Compound  Symmetry  System  measured  Functional  Result
(010) LaPtIn2 surface  No. 63  -  -  r2SCAN meta-GGA  surface energy 0.9 J/m2
Sr5Ba  P4/mmm  on the lattice of Sr5Ca  -  DFT (PBEsol)  mean distance to the nearest neighbour 3.989 Å; mean distance from the Ba site to its 8 nearest neighbours 4.040 Å
rhombohedral YOF  R-3m  -  YOF (orthorhombic): refractive index = 1.76 (at 589 nm)  r²SCAN shifted to the HSE06 gap  refractive index at long wavelengths 1.77; electronic permittivity 3.13; refractive index at 589 nm 1.79; birefringence at long wavelengths 0.026; birefringence at 589 nm 0.027; Abbe number 60
AuCrSe4  No. 10  -  -  r2SCAN meta-GGA  highest mode slope 5.1 cm-1/GPa; highest mode Gruneisen parameter 0.78; least Gruneisen parameter of modes from 50 cm-1 -0.1; bulk modulus 41 GPa
Cs2NaInBr4  No. 10  -  -  r²SCAN+rVV10  hole mass (at 3° from a) 1.1 m_e; hole mass (along b) 1.9 m_e; hole mass (at 3° from the normal to the ab plane) 2.6 m_e
AgZn2AlSe4  No. 121  substitutional strontium on the silver site  -  r²SCAN with HSE06 band edges  transition level above valence band (+1/0) 2.19 eV; transition level below conduction band (+1/0) 0.02 eV
CoIn2O4  No. 227  -  -  r2SCAN meta-GGA  lattice constant a 8.934 Å
ThRhGa  No. 189  -  -  r2SCAN meta-GGA  mean on site force constant (Th) 117 N/m; mean on site force constant (Rh) 81 N/m; mean on site force constant (Ga) 92 N/m
Pca21 ZrO2(100) on R-3m GeSb2Te4(0001)  -  -  -  r²SCAN+rVV10  work of separation 0.34 J/m²; shortest distance across 3.08 Å; interface dipole 0.66 eV
Al2CO  No. 166  -  -  r2SCAN meta-GGA  band gap's slope at 300 K (by vibrations at a fixed lattice) -0.37 meV/K; band gap's zero point shift (by vibrations at a fixed lattice) -354 meV; band gap's shift at 300 K (by vibrations at a fixed lattice) -404 meV
LaAlNpO6  P-31c  -  -  r2SCAN meta-GGA  nearest neighbours (Al–O) 1.93 Å; nearest neighbours (Np–O) 2.06 Å; nearest neighbours (La–O) 2.45 Å
HfZrTiN  No. 8  superlattice, 2/2 stacking  -  r2SCAN meta-GGA  mean distance from Zr to its nearest neighbour 2.269 Å; mean distance from Ti to its nearest neighbour 2.133 Å
Sr2GdOsO6  No. 12  -  -  r2SCAN meta-GGA  distance to the next valence band of its spin 0.15 eV
TiCuB  No. 164  -  -  r2SCAN meta-GGA  energy of formation -0.5 eV/atom
ZnTi5  No. 187  -  -  r2SCAN meta-GGA  energy of formation 0.0 eV/atom
α-Si3N4  No. 159  substitutional manganese on the silicon site (site 1 of 2), 1 of 24 replaced  undoped Si3N4 (P31c): optical gap = 5.6 eV (powder, diffuse reflectance edge)  HSE06 hybrid DFT  calculated widest gap near the Fermi level 1.983 eV; calculated gap between filled and empty levels 1.983 eV; net spin moment of the cell 3 μB; largest spin moment on one atom 2.632 μB
Y3ScAl4  No. 123  -  -  r2SCAN meta-GGA  absorption of a small sphere in water (400 to 700 nm) 13 μm²/μm³; absorption of a small sphere in water (700 to 1350 nm) 3.3 μm²/μm³
Sr2PdAgIn4  No. 38  -  -  r2SCAN meta-GGA  field gradient Vzz (Pd) 5.40 ×10²¹ V/m²; field gradient's asymmetry (Pd) 0.61; quadrupole coupling size (Pd) 86.2 MHz; highest NQR line (Pd) 24.3 MHz; field gradient Vzz (Ag) 4.77 ×10²¹ V/m²; field gradient's asymmetry (Ag) 0.46
La4RhCu3  No. 25  -  -  r2SCAN meta-GGA  shear modulus 11.2 GPa; Young's modulus 31.4 GPa; Poisson ratio 0.41; density 7.12 g/cm³; hydrostatic bulk modulus 56.4 GPa; universal anisotropy index 0.75
alpha-Zr  No. 194  -  bulk modulus = 91 GPa (hexagonal)  r2SCAN meta-GGA  bulk modulus 95 GPa
Al4Pb  No. 87  -  -  r2SCAN meta-GGA  lowest optical phonon at the zone centre (negative if imaginary) 97.42 cm⁻¹
Sr2TaNbN2O4  No. 103  -  -  r2SCAN meta-GGA  energy relative to the I4 order -1.327 meV/atom
LuZnPO  No. 166  -  -  r2SCAN meta-GGA  electron density of states mass 0.37 m_e; effective density of conduction states at 300 K 5.6e+18 per cm³; distance to the next conduction band 0.88 eV; hole mass 0.49 m_e; hole density of states mass 1.4 m_e; effective density of valence states at 300 K 3.9e+19 per cm³
IrWTe4  No. 8  -  -  r²SCAN+rVV10 shifted to the HSE06 gap  calculated onset above band gap 0.17 eV; onset of direct absorption at 10 per μm 1.29 eV; direct absorption at 589 nm 31 per μm; efficiency of an ideal solar cell 0.5 μm thick by direct absorption 19.3 %
Sr2ScAuO6  Fm-3m  -  -  r2SCAN meta-GGA  lowest optical phonon at the zone centre (negative if imaginary) -142.8 cm⁻¹; mean electronic relative permittivity 5.374; long-wavelength refractive index (mean over directions) 2.318; birefringence (extraordinary less ordinary index) 0.000
Zn3Al2Se6  R3  at 300 K  -  r2SCAN meta-GGA  frequency below which heat is carried (50%) 35 cm-1; frequency below which heat is carried (90%) 64 cm-1
Ag4TeF2  No. 139  -  -  SevenNet-l3i5+D3(BJ) (machine-learned potential)  volume 24 Å³/atom
Sr4Ru2O9  No. 150  99Ru Mössbauer spectrum  -  r2SCAN meta-GGA  mean isomer shift against Ru metal 0.06 mm/s
CrNb9O7  P4/mmm  -  -  r²SCANh  energy of formation -1.8 eV/atom
Zn2TiO4  C2/m  -  Zn2TiO4 (alloy, Fd-3m): bulk modulus = 162 GPa (synchrotron XRD in a diamond-anvil cell); Zn2TiO4 (spinel, Fd-3m): density = 5.12 g/cm³  r2SCAN meta-GGA  shear modulus 51.9 GPa; Young's modulus 128 GPa; Poisson ratio 0.23; density 5.12 g/cm³; hydrostatic bulk modulus 39.0 GPa; universal anisotropy index 5.3
LiNi3O4  C2/m  start: HSE06  -  G0W0 from HSE06  band gap by G0W0 from HSE06 1.97 eV; least direct gap within one spin by G0W0 from HSE06 2.44 eV; splitting of the conduction edge between the spins by G0W0 from HSE06 0.66 eV; splitting of the valence edge between the spins by G0W0 from HSE06 0.37 eV
C4H8F4O2Te  No. 15  -  -  r²SCAN+rVV10  calculated least direct gap 4.26 eV; calculated band gap with spin-orbit coupling 4.12 eV